{"compound": "LaIr4Se8", "space_group": "R-3m", "method": "DFT-r2SCAN", "atomic volume [Å^3/atom]": 23.7}
{"compound": "SrCuAu₄Sn₂", "space_group": "R-3m, No. 166", "method": "DFT-r2SCAN", "atomic volume [Å^3/atom]": 21.8}
{"compound": "SnGe₈Pb₃", "space_group": "Pmm2, No. 25", "system": "at a pressure of 1 GPa", "method": "DFT (LDA)", "atomic volume [Å^3/atom]": 27.1}
{"compound": "Al₄B₃P₃As₄", "space_group": "R3m, No. 160", "method": "DFT-r2SCAN", "atomic volume [Å^3/atom]": 18.0}
{"compound": "Ta₂VCN₂", "space_group": "Ama2, No. 40", "method": "r2SCAN-L", "atomic volume [Å^3/atom]": 11.0}
{"compound": "Ba₂SrWO₆", "space_group": "R-3, No. 148", "method": "DFT-PBEsol", "atomic volume [Å^3/atom]": 15.6}
{"compound": "VCuAl", "space_group": "P4/nmm, No. 129", "system": "-0.5% (100) biaxial strain", "method": "PET-OMAD-S (machine-learned potential)", "atomic volume [Å^3/atom]": 13.1}
{"compound": "NaSrNpBr₆", "space_group": "P-31c, No. 163", "method": "r2SCAN+rVV10", "atomic volume [Å^3/atom]": 34.3}
{"compound": "CaCu₅Si₂", "space_group": "Immm, No. 71", "method": "DFT-r2SCAN", "atomic volume [Å^3/atom]": 14.7}
{"compound": "α-KHF2", "space_group": "I4/mcm", "method": "DFT-r2SCAN", "atomic volume [Å^3/atom]": 13.3, "measured": "volume 13.68 Å³/atom (diffraction)"}
{"compound": "Heusler MgNi₂In", "space_group": "Fm-3m, No. 225", "method": "LAK", "atomic volume [Å^3/atom]": 14.9}
{"compound": "Hf₂Mo₃Pt", "space_group": "R-3m, No. 166", "method": "MS-B86bl", "atomic volume [Å^3/atom]": 17.5}
{"compound": "Li₄HF₃", "space_group": "Pm-3m, No. 221", "system": "-1.5% strain applied along the [111] axis", "method": "DFT-r2SCAN", "atomic volume [Å^3/atom]": 7.8}
{"compound": "ScTaC2", "space_group": "R-3m", "method": "DFT-r2SCAN", "atomic volume [Å^3/atom]": 11.7}
{"compound": "V₂PdAu₂", "space_group": "Immm, No. 71", "method": "DFT-r2SCAN", "atomic volume [Å^3/atom]": 15.8}
{"compound": "NaLiUBr6", "space_group": "P-31c", "method": "r2SCAN+U", "atomic volume [Å^3/atom]": 31.3}
{"compound": "Zr27Ti26WC54", "space_group": "P-1", "method": "DFT-r2SCAN", "atomic volume [Å^3/atom]": 11.6}
{"compound": "InAl₅NAs₅", "space_group": "Pmm2, No. 25", "method": "GFN1-xTB (tight binding)", "atomic volume [Å^3/atom]": 20.2}
{"compound": "delta′-dititanium nitride", "system": "-3% (100) biaxial strain", "method": "DFT-HSE06", "atomic volume [Å^3/atom]": 11.9, "measured": "unstrained Ti2N (I41/amd): volume 12.58 Å³/atom (diffraction)"}
{"compound": "KNi₃(CO₃)₄", "space_group": "R32, No. 155", "method": "r2SCAN+U", "atomic volume [Å^3/atom]": 10.3}
{"compound": "Ba2CuScO4", "space_group": "P4/mmm", "method": "DFT-HSE06", "atomic volume [Å^3/atom]": 17.0}
{"compound": "La₂Ni₃As₄", "space_group": "P-4m2, No. 115", "method": "DFT-r2SCAN", "atomic volume [Å^3/atom]": 18.6}
{"compound": "Cu₂ZnSn₀.₆₂₅Ge₀.₃₇₅S₄", "space_group": "I-4, No. 82", "system": "randomly substituted solid solution", "method": "DFT-r2SCAN", "atomic volume [Å^3/atom]": 19.3}
{"compound": "Sn₄SSeTe₂", "space_group": "R-3m, No. 166", "method": "DFT-PBEsol", "atomic volume [Å^3/atom]": 27.8}
{"compound": "RhSn₂", "space_group": "Cmce, No. 64", "method": "DFT-r2SCAN", "atomic volume [Å^3/atom]": 20.5, "measured": "RhSn2 (I4/mcm): volume 19.25 Å³/atom (diffraction)"}
{"compound": "Sr₂CuPtO₆", "space_group": "P2₁/c, No. 14", "method": "DFT-r2SCAN", "atomic volume [Å^3/atom]": 12.1}
{"compound": "UZr2N3", "space_group": "C2/m", "method": "DFT-r2SCAN", "atomic volume [Å^3/atom]": 12.9}
{"compound": "Mn₂CoSi₃", "space_group": "Cmmm, No. 65", "system": "+3% strain applied along the [100] axis", "method": "DFT-r2SCAN", "atomic volume [Å^3/atom]": 13.6}
{"compound": "Li₂ScGaTe₄", "space_group": "I-4, No. 82", "method": "PET-OMat-S (machine-learned potential)", "atomic volume [Å^3/atom]": 32.7}
{"compound": "LuTaN2", "space_group": "P63/mmc", "method": "DFT-r2SCAN", "atomic volume [Å^3/atom]": 11.5}
{"compound": "LaAgTe₂", "space_group": "P2₁/c, No. 14", "method": "r2SCAN+rVV10", "atomic volume [Å^3/atom]": 29.8}
{"compound": "TaNb2W2Ti", "space_group": "Cmmm", "method": "PET-OMAD-S (machine-learned potential)", "atomic volume [Å^3/atom]": 16.7}